DFT results

Calculations on C₄H₁₈N₂O₉P₂Zn (space group P1̄, No. 2) with r2SCAN+rVV10 yield a compression modulus of 28 GPa.
With r2SCAN with HSE06 band edges, we obtain for a Tm dopant on a Na site (TmNa) in NaLi₃SiO₄ (space group I4₁/a, No. 88) (growth conditions most conducive to defect formation) (remark: further charges may be stable) a formation energy at the VBM for charge state +2 of -6.50 eV, a formation energy at the VBM for charge state +1 of -1.34 eV and a formation energy at the VBM for charge state 0 of 4.38 eV.
With r2SCAN0, we obtain for Rb3ReO5 (space group P3121) a calculated Eg^dir of 5.44 eV, a calculated density of 5.04 g/cm³ and an energy relative to competing phases of -67 meV per atom.
Calculations on La2Cu2GeSi (space group P-6m2) with r2SCAN meta-GGA yield a ρ (I ∥ a) at 300 K of 42 μΩ cm and a resistivity parallel to c at 300 K of 200 μΩ cm.
Calculations on a neutral Sn vacancy in Ca6SnO8 (space group Fm-3m) (Sn-rich) with r2SCAN meta-GGA yield a defect formation energy of 10.82 eV.
Calculations on Rh₃Pt₅ (space group P4/mmm, No. 123) with r2SCAN meta-GGA yield an unscreened plasma energy of the conduction electrons of 6.46 eV, a minimum unscreened ħω_p over polarizations of 5.43 eV, a −Re(ε)/Im(ε) at a wavelength of 633 nm of 0.98, a total solar absorptance of an opaque surface of 19 %, a light transmittance τv of a 10 nm layer of 14 % and a spectral width of the hyperbolic regime of 0.00 eV.
Calculations on Hf₄Cr₂In₅ (space group P2/m, No. 10) with r2SCAN meta-GGA yield an average on-site plus induced spin moment μs per Cr of 2.47 μ_B.
With r2SCAN meta-GGA, we obtain for NaTlReF6 (space group P-31c) a cell volume per atom of 18.4 A^3/atom.
With r2SCAN+rVV10, we obtain for C₂₄H₂₆Cl₁₄N₄Si (space group C2/m, No. 12) a cell volume per atom of 13.3 A^3/atom.
Calculations on InGaO₃(0001) [P6₃/mmc] with an ErAs(100) [Fm3̄m] overlayer, fit 2 with r2SCAN+rVV10 yield a minimum interfacial distance of 2.19 Å and an interface dipole of -2.40 eV.
With r2SCAN meta-GGA, we obtain for Rb₂Sr₂(CO₃)₃ (space group I2₁3, No. 199) a largest electro-optic tensor element rij of 0.38 pm/V, a max. electro-optic FOM (n³r) of 1.52 pm/V, a maximum electro-optic figure of merit n³r/ε (ε along the field) of 0.20 pm/V and a RI of 1.588.
Calculations on a (001) slab of Mn₂TeCl₂ (space group I4̄m2, No. 119) with r2SCAN+rVV10 yield a surface energy of 0.14 J/m2.
Calculations on NdRh₄B₄ (space group P4₂/nmc, No. 137) with r2SCAN meta-GGA yield an Im ε_inter at ħω = 3 eV of 14 and an Im ε_inter at ħω = 5 eV of 9.5.
With r2SCAN+rVV10 with HSE06 band edges, we obtain for a C dopant on a N site (CN) in ThNI (space group P4/nmm, No. 129) (remark: further charges may be stable) a (3+/1−) CTL above the VBM of 1.43 eV and a (3+/1−) CTL below the CBM of 2.29 eV.
Calculations on the (10-10) surface of Ta2Fe3Ga (space group P63/mmc) (12.5 Å film) with r2SCAN+rVV10 yield a calculated band gap of 0.00 eV.
With r2SCAN meta-GGA, we obtain for HfZrTiPd₄As₄ (space group Pm, No. 6) a n(Pd 4d) per atom summed over filled states of 9.2, a normalized first moment of the occupied Pd 4d projected density of states about EF of -3.73 eV, a n(As 4s) per atom summed over filled states of 1.6, a normalized first moment of the occupied As 4s projected density of states about EF of -12.04 eV, a n(As 4p) per atom summed over filled states of 3.7 and a normalized first moment of the occupied As 4p projected density of states about EF of -4.12 eV.
Calculations on Ni₅Pt₄Cu (space group C2/m, No. 12) with r2SCAN meta-GGA yield a total magnetic moment per atom of 0.55 μB/atom.
Calculations on LiMnPuO6 (space group P-31c) with r2SCAN meta-GGA yield an energy above the hull (EAH) of 139 meV per atom, an atomization energy per atom of 4.94 eV/atom, a calculated density of 6.42 g/cm³ and a SOC-corrected formation energy of -2.225 eV/atom.
With r2SCAN+rVV10 with HSE06 band edges, we obtain for interstitial H in Bi2OS2 (space group P4/nmm) a (1+/0) CTL above the VBM of 1.28 eV and a (1+/0) CTL below the CBM of 0.00 eV.
Calculations on conduction-band electrons in AuTeI (space group P2₁/c, No. 14) with r2SCAN + SOC (remark: The undoped crystal's own electrons and holes change the coefficient by 10 μV/K or more up to 10¹⁹ per cm³ at 900 K, and the second set's often at heavier doping and lower temperature too. Those values hang on the gap, and on giving electrons and holes the same relaxation time. r2SCAN usually makes a gap too narrow. HSE06 gives these bands a gap of 1.15 eV) yield a largest ratio of power factor to scattering time at 300 K of 20 ×10¹⁰ W/(m K² s), a largest ratio of power factor to scattering time at 600 K of 29 ×10¹⁰ W/(m K² s) and a largest ratio of power factor to scattering time at 900 K of 32 ×10¹⁰ W/(m K² s).
With r2SCAN+U, we obtain for PbCu₂O₂ (space group C2/c, No. 15) a cell volume per atom of 15.1 A^3/atom. Measurements on it find a volume of 15.08 Å³/atom (diffraction).
Calculations on a (201) slab of LuRhO₃ perovskite with r2SCAN meta-GGA yield a surface energy of 1.95 J/m2.
Calculations on Sr₂RhPt₃Si₄ (space group P4̄m2, No. 115) with r2SCAN meta-GGA yield a compression modulus of 124 GPa.
With r2SCAN+U, we obtain for perovskite KNiF₃ (space group Pm3̄m, No. 221) an enthalpy of formation of -2.67 eV/atom.
Calculations on Co2PuI8 (space group P-1) with r2SCAN+U+rVV10 yield a mean atoms-in-molecules (AIM) basin volume for Co of 15.2 Å³, a mean atoms-in-molecules (AIM) basin volume for Pu of 21.4 Å³ and a mean atoms-in-molecules (AIM) basin volume for I of 47.1 Å³.
With r2SCAN meta-GGA, we obtain for Mg₂ScPd₂ (space group P3̄m1, No. 164) an a-axis length of 4.512 Å, a c of 5.521 Å, a calculated density of 5.227 g/cm³, a mean NN distance of 2.731 Å and a smallest interatomic separation of 2.726 Å.
Calculations on InGa₄BP₆ (space group P3m1, No. 156) with DFT (PBEsol) yield a lowest optical phonon frequency at Γ (imaginary shown as negative) of 43.72 cm^-1, a directionally averaged lattice thermal conductivity κL at 300 K of 9.840 W/m·K, a phonon thermal conductivity κph in the plane normal to c at 300 K of 10.86 W/m·K and an average lattice thermal conductivity of the isotopically pure crystal at 300 K of 10.06 W/m·K.
Calculations on a N dopant on a Te site (NTe) in wurtzite ZnTe (space group P6₃mc, No. 186) (growth conditions most conducive to defect formation) with r2SCAN+rVV10 with HSE06 band edges yield an E_form (EF at midgap) of 1.54 eV.
With r2SCAN meta-GGA, we obtain for YScIr₂ (space group P4/mmm, No. 123) a free-carrier plasma frequency of 5.42 eV, a vF,rms of 8.74 ×10⁵ m/s, a product of resistivity and mean free path of 15.5 ×10⁻¹⁶ Ω m², a lowest free-carrier plasma energy of 4.69 eV, a maximum plasma frequency of 6.63 eV and a ρλ along the most favorable axis of 9.80 ×10⁻¹⁶ Ω m².
With HSE06 hybrid DFT, we obtain for a (100) slab of Ba₂UCuO₆ (space group I4/m, No. 87) (8.5 Å thin film) (remark: doubtful) an E_vac − EF of 4.91 eV.
Calculations on YCdIn (space group P63mc) with r2SCAN meta-GGA yield an Im ε_inter at ħω = 0.5 eV of 5.2, an Im ε_inter at ħω = 0.75 eV of 6.1, an Im ε_inter at ħω = 1 eV of 26, an Im ε_inter at ħω = 1.25 eV of 24, an Im ε_inter at ħω = 1.5 eV of 50 and an Im ε_inter at ħω = 2 eV of 20.
Calculations on the (100) surface of Te3SeO8 (space group P-1) (ending in O over O and Te) with r2SCAN+rVV10 yield an empty surface state depth below EC of 0.23 eV and an azimuthally averaged tensile surface stress of 0.5 N/m.